DFT results

Formula  Space group  Case  Theory  Remark  Result  measured
PaFe$_{2}$MgO$_{6}$  R3  -  r2SCAN+U  -  hole effective density of states (Nv) at 300 K 1e+21 cm^-3; separation of the two highest valence bands in the VBM spin channel 1.50 eV; separation of the valence-band edges of the two spin channels 0.96 eV  -
GaFeTa  P$\bar{6}$2m  -  r2SCAN meta-GGA  -  E$_{form}$ -0.14 eV per atom  -
Pt$_{2}$YLa  Amm2  -  DFT (PBEsol)  -  frequency of the lowest Γ-point optical mode (negative values denote imaginary frequencies) 66.96 1/cm  -
P-31m CdAs2O6(10-10) on I-43d Bi4Ge3O12(100)  -  -  r2SCAN+rVV10 with HSE06 band edges  -  valence band offset (CdAs$_{2}$O$_{6}$ relative to Bi$_{4}$Ge$_{3}$O$_{12}$) -1.29 eV  -
cadmium diarsenide  I4$_{1}$22  -  r2SCAN+rVV10  -  energy above the ground-state hull 0.0 meV per atom; cohesive energy per atom 2.62 eV per atom; density 5.83 g/cc  density = 5.8 g/cm³ (directly measured)
Hg$_{2}$Y  P6/mmm  -  r2SCAN meta-GGA  -  optical reflectivity R at 450 nm 44 %; optical reflectivity R at 550 nm 49 %; optical reflectivity R at 633 nm 55 %; optical reflectivity R at 650 nm 55 %  -
SrZn2P2  P-3m1  holes  HSE06 + spin-orbit coupling  -  absolute Seebeck coefficient S(T = 300 K) at doping level N = 1e+18 cm⁻³ 442 μV/K; absolute Seebeck coefficient S(T = 300 K) at doping level N = 1e+19 cm⁻³ 254 μV/K; absolute Seebeck coefficient S(T = 300 K) at doping level N = 1e+20 cm⁻³ 101 μV/K; absolute Seebeck coefficient S(T = 300 K) at doping level N = 1e+21 cm⁻³ 34 μV/K  -
ordered Mg$_{0.5}$Cd$_{0.5}$Te$_{0.5}$Se$_{0.5}$  R3m  selenium vacancy  DD-RSH-CAM  further charges may be stable  (+2/0) CTL above the VBM 1.06 eV; (+2/0) CTL below the CBM 1.29 eV; (0/-1) CTL above the VBM 2.31 eV; (0/-1) CTL below the CBM 0.04 eV  -
V$_{3}$HfC$_{4}$  Pmm2  -  HSE06 hybrid DFT  without LO-TO splitting  maximum zone-center phonon frequency (no LO-TO splitting) 736 1/cm  -
CsK3Na2Bi2  P3m1  -  r2SCAN+rVV10  -  electron band mass 0.12 m0  -
InSrK$_{2}$As$_{2}$  Pmc2$_{1}$  -  r2SCAN+rVV10  -  bulk resistivity times mean free path along the axis where the product is largest 614 ×10⁻¹⁶ Ω m²  -
tetragonal MgF$_{2}$(110) on an orthorhombic BaCeO$_{3}$(010) substrate  -  -  r2SCAN+rVV10  -  work of separation per unit area 1.08 J/m^2; minimum interfacial distance 2.10 Å; interfacial dipole energy 2.87 eV  -
Pm-3m SrHg(110) on P4/mmm CoPt(001)  -  -  r2SCAN+rVV10  -  work of separation per unit area 2.80 J/m^2; minimum interfacial distance 2.78 Å; contact potential difference (CPD) -2.25 eV  -
Rb2PuCl5  Pnma  -  r2SCAN+rVV10  -  shear elastic modulus 12.0 GPa; modulus of elasticity 30.5 GPa; Poisson's ratio 0.27; density 4.24 g/cc; B 21.4 GPa; universal elastic anisotropy (A$_{U}$) 0.63  -
NiCo$_{5}$  P$\bar{6}$2m  -  r2SCAN meta-GGA  -  average Bader volume of Co 10.6 Å3; average Bader volume of Ni 10.8 Å3  -
AuNiPdMn  I$\bar{4}$m2  gallium on the nickel site, 1/8 substitution  DFT (PBEsol)  doubtful  lattice parameter a 3.860 Å; unit cell dimension c 7.463 Å; mean dopant–neighbour distance over the 12 closest atoms 2.728 Å; per-atom volume change ΔV/V$_{0}$ 0.887 %  -
WOF$_{3}$  P2$_{1}$2$_{1}$2$_{1}$  -  r2SCAN+U  -  elastic constant C$_{44}$ 36.0 GPa; elastic constant C$_{55}$ 40.4 GPa; elastic constant C$_{66}$ 24.3 GPa  -
Al$_{2}$Co$_{4}$La$_{3}$  C2/m  -  r2SCAN meta-GGA  -  La 5d orbital occupancy per atom 2.3; DOS-weighted average of E − E$_{F}$ over occupied La 5d states -1.98 eV; La 4f orbital occupancy per atom 0.2; DOS-weighted average of E − E$_{F}$ over occupied La 4f states -1.43 eV; Co 3d orbital occupancy per atom 7.8; DOS-weighted average of E − E$_{F}$ over occupied Co 3d states -2.21 eV  -
dicalcium plumbide  Pnma  -  r2SCAN meta-GGA  -  electric field gradient V$_{zz}$ at Pb 4.58 ×10²¹ V/m²; η$_{Q}$(Pb) 0.70  -
Fe$_{2}$Pb$_{2}$OS$_{2}$F$_{2}$  I4/mmm  ε$_{biax}$ = -3% in the (001) plane, all other strains zero  DFT (PBEsol)  -  total magnetic moment per atom 0.66 Bohr magnetons per atom  -
Al$_{2}$NiAgTi$_{2}$  P$\bar{6}$m2  -  DFT-LDA  -  volume per atom 14.4 A^3/atom  -
Pb2ZrTiO6  Cm  -3% biaxial strain in the (010) plane  DFT (PBEsol)  -  strain energy 18.47 meV per atom; average in-plane stress (σ$_{xx}$ + σ$_{yy}$)/2 (tensile > 0) -7.615 GPa  -
NiCrP  P$\bar{6}$2m  -  r2SCAN meta-GGA  -  shear elastic modulus 92.8 GPa; modulus of elasticity 234 GPa; Poisson's ratio 0.26; density 6.57 g/cc; B 164 GPa; universal elastic anisotropy (A$_{U}$) 0.04  -
CaNa$_{2}$I$_{4}$  Cmmm  -  r2SCAN+rVV10  -  volume per atom 36.7 A^3/atom  -
Bi3Mg2Sb3O14  R-3m  electrons  HSE06 + spin-orbit coupling  -  absolute Seebeck coefficient S(T = 900 K) at doping level N = 1e+18 cm⁻³ -675 μV/K; absolute Seebeck coefficient S(T = 900 K) at doping level N = 1e+19 cm⁻³ -477 μV/K; absolute Seebeck coefficient S(T = 900 K) at doping level N = 1e+20 cm⁻³ -286 μV/K; absolute Seebeck coefficient S(T = 900 K) at doping level N = 1e+21 cm⁻³ -122 μV/K  -
CrPdSbO$_{6}$  P4$_{2}$nm  -  r2SCAN+U  -  average on-site plus induced spin moment μ$_{s}$ per Cr 3 μ_B  -
BiY$_{2}$  I4/mmm  -  r2SCAN+rVV10  -  density of states at the Fermi level 0.79 per eV per atom  -
LiBH$_{3}$(001) slab  P2$_{1}$/c  -  r2SCAN+rVV10  -  surface energy per unit area 0.35 J/m^2  -
Bi$_{4}$Au$_{3}$Nd$_{3}$  I$\bar{4}$3d  -  r2SCAN+rVV10  without LO-TO splitting  maximum zone-center phonon frequency (no LO-TO splitting) 141 1/cm  -
magnesium bromide  P$\bar{3}$m1  -  HSE06 hybrid DFT  -  volume per atom 30.8 A^3/atom  -
HfZrAsP  P-6m2  -  DFT (PBEsol)  without LO-TO splitting  maximum zone-center phonon frequency (no LO-TO splitting) 390 1/cm  -
chalcopyrite silver gallium sulfide  -  evaluated at temperature T = 300 K  r2SCAN meta-GGA  -  κ$_{L}$ along a 1.1 W m-1 K-1; κ$_{L}$,b 1.1 W m-1 K-1; lattice thermal conductivity along the c axis 0.98 W m-1 K-1  thermal conductivity = 1.5 W/(m K) (in the basal plane, 300 K), thermal conductivity = 1.4 W/(m K) (along c, 300 K)